Computed values

formula & symmetry & method & remark & result & experimental value \\
\hline
FeCo4Al3 & #229 & revTPSS & - & largest atom-resolved magnetic moment 2.66 Bohr magnetons; Js 0.65 T; magnitude of the spin polarisation P at the Fermi energy 100 %; ferromagnetic stabilization energy relative to the lowest competing magnetic order 54 meV per magnetic atom & - \\
Co4Ga3Ge & #229 & DFT-r2SCAN & the magnetic order is undecided & largest atom-resolved magnetic moment 0.85 Bohr magnetons; Js 0.00 T; magnitude of the spin polarisation P at the Fermi energy 0.00 %; ferromagnetic stabilization energy relative to the lowest competing magnetic order -1 meV per magnetic atom & - \\
Ni7Fe2Si3O16 & #160 & DFT-r2SCAN & - & largest atom-resolved magnetic moment 3.79 Bohr magnetons; Js 0.00 T; ferromagnetic stabilization energy relative to the lowest competing magnetic order -105 meV per magnetic atom & - \\
Ti3Ge & #82 & DFT-r2SCAN & the magnetic order is undecided & largest atom-resolved magnetic moment 0.41 Bohr magnetons; Js 0.00 T; magnitude of the spin polarisation P at the Fermi energy 0.00 %; ferromagnetic stabilization energy relative to the lowest competing magnetic order -3 meV per magnetic atom & - \\
Mn3Co4Ga & Imm2 & DFT-r2SCAN & - & largest atom-resolved magnetic moment 3.47 Bohr magnetons; Js 1.19 T; magnitude of the spin polarisation P at the Fermi energy 20 %; ferromagnetic stabilization energy relative to the lowest competing magnetic order -15 meV per magnetic atom & - \\
Cu5O4F & #191 & DFT-r2SCAN & - & largest atom-resolved magnetic moment 0.50 Bohr magnetons; Js 0.17 T; magnitude of the spin polarisation P at the Fermi energy 100 %; ferromagnetic stabilization energy relative to the lowest competing magnetic order 8 meV per magnetic atom & - \\
SrNbWO6 & #38 & DFT-r2SCAN & the magnetic order is undecided & largest atom-resolved magnetic moment 0.19 Bohr magnetons; Js 0.04 T; magnitude of the spin polarisation P at the Fermi energy 38 %; ferromagnetic stabilization energy relative to the lowest competing magnetic order 0.0 meV per magnetic atom & - \\
Li8NbSe6 & R-3 & DFT-r2SCAN & - & largest atom-resolved magnetic moment 0.72 Bohr magnetons; Js 0.04 T; ferromagnetic stabilization energy relative to the lowest competing magnetic order 1 meV per magnetic atom & - \\
CrCo7As24 & #148 & DFT-r2SCAN & the magnetic order is undecided & largest atom-resolved magnetic moment 2.60 Bohr magnetons; Js 0.00 T; magnitude of the spin polarisation P at the Fermi energy 0.00 %; ferromagnetic stabilization energy relative to the lowest competing magnetic order -1 meV per magnetic atom & - \\
Li5(O2)6 & #10 & DFT-r2SCAN & the magnetic order is undecided & largest atom-resolved magnetic moment 0.45 Bohr magnetons; Js 0.48 T; magnitude of the spin polarisation P at the Fermi energy 100 %; ferromagnetic stabilization energy relative to the lowest competing magnetic order 10 meV per magnetic atom & - \\
Co2P-type MnFeP & - & DFT-r2SCAN & - & largest atom-resolved magnetic moment 3.33 Bohr magnetons; Js 1.34 T; magnitude of the spin polarisation P at the Fermi energy 15 %; ferromagnetic stabilization energy relative to the lowest competing magnetic order 15 meV per magnetic atom & ordered moment = 2.6 μB (for Mn) \\
cryolite-type Na3CuF6 & #14 & r²SCAN+rVV10 & the magnetic order is undecided & largest atom-resolved magnetic moment 1.23 Bohr magnetons; Js 0.20 T; ferromagnetic stabilization energy relative to the lowest competing magnetic order 0.0 meV per magnetic atom & - \\
Gd2Cu2Sn & #127 & DFT-r2SCAN & - & largest atom-resolved magnetic moment 7.24 Bohr magnetons; Js 1.69 T; magnitude of the spin polarisation P at the Fermi energy 3 %; ferromagnetic stabilization energy relative to the lowest competing magnetic order 24 meV per magnetic atom & - \\
La4IrO7 & C2/m & DFT-r2SCAN & the magnetic order is undecided & largest atom-resolved magnetic moment 0.17 Bohr magnetons; Js 0.02 T; magnitude of the spin polarisation P at the Fermi energy 26 %; ferromagnetic stabilization energy relative to the lowest competing magnetic order 0.0 meV per magnetic atom & - \\
Fe3TcO6 & #155 & r²SCAN+U & - & largest atom-resolved magnetic moment 3.88 Bohr magnetons; Js 0.00 T; ferromagnetic stabilization energy relative to the lowest competing magnetic order -216 meV per magnetic atom & - \\
Co2O(AsO4) & #141 & DFT-r2SCAN & - & largest atom-resolved magnetic moment 2.68 Bohr magnetons; Js 0.00 T; magnitude of the spin polarisation P at the Fermi energy 0.00 %; ferromagnetic stabilization energy relative to the lowest competing magnetic order -102 meV per magnetic atom & - \\
Sc3As & #63 & DFT-r2SCAN & the magnetic order is undecided & largest atom-resolved magnetic moment 0.23 Bohr magnetons; Js 0.12 T; magnitude of the spin polarisation P at the Fermi energy 12 %; ferromagnetic stabilization energy relative to the lowest competing magnetic order 2 meV per magnetic atom & - \\
Ti2FeCoSi & #8 & DFT-r2SCAN & - & largest atom-resolved magnetic moment 2.16 Bohr magnetons; Js 0.21 T; magnitude of the spin polarisation P at the Fermi energy 0.00 %; ferromagnetic stabilization energy relative to the lowest competing magnetic order 31 meV per magnetic atom & - \\
CaNi3B & #221 & DFT-r2SCAN & - & largest atom-resolved magnetic moment 0.26 Bohr magnetons; Js 0.15 T; magnitude of the spin polarisation P at the Fermi energy 33 %; ferromagnetic stabilization energy relative to the lowest competing magnetic order 6 meV per magnetic atom & - \\
CeRhCd2 & #63 & DFT-r2SCAN & - & largest atom-resolved magnetic moment 0.56 Bohr magnetons; Js 0.00 T; magnitude of the spin polarisation P at the Fermi energy 0.00 %; ferromagnetic stabilization energy relative to the lowest competing magnetic order -5 meV per magnetic atom & - \\
BiIn2O5 & #15 & DFT-r2SCAN & the magnetic order is undecided & largest atom-resolved magnetic moment 0.10 Bohr magnetons; Js 0.05 T; magnitude of the spin polarisation P at the Fermi energy 29 %; ferromagnetic stabilization energy relative to the lowest competing magnetic order 0.0 meV per magnetic atom & - \\
YCoHfN3 & Pmmn & DFT-r2SCAN & - & largest atom-resolved magnetic moment 1.88 Bohr magnetons; Js 0.00 T; ferromagnetic stabilization energy relative to the lowest competing magnetic order -53 meV per magnetic atom & - \\
black dioptase (CuSiO3) & R-3 & r²SCAN+U+rVV10 & - & largest atom-resolved magnetic moment 0.71 Bohr magnetons; Js 0.00 T; ferromagnetic stabilization energy relative to the lowest competing magnetic order -14 meV per magnetic atom & - \\
Fe2SBr2 & Cmc21 & r²SCAN+rVV10 & - & largest atom-resolved magnetic moment 3.41 Bohr magnetons; Js 0.00 T; ferromagnetic stabilization energy relative to the lowest competing magnetic order -82 meV per magnetic atom & - \\